We ran DFT (PBE) on ordered In0.25Al0.75P (R3m) and found that its calculated direct gap Eg,dir is 1.891 eV.
When wurtzite InN(11-20) surface (P63mc) (film thickness 7.2 Å) is calculated with DFT (PBE), the calculated direct gap Eg,dir is 0.619 eV. In the lab, bulk InN (P63mc) shows a band gap of 0.7 eV (photoluminescence).
We ran HSE06@PBE on an isolated sheet of MgPbO2 (P4mm) (2-layer stack) and found that its calculated direct gap Eg,dir is 3.385 eV.
We ran SCAN on LaScO3 (P3m1) and found that its calculated direct gap Eg,dir is 4.173 eV. As measured, LaScO3 (Pnma) has a band gap of 6.0 eV (onset of optical conductivity).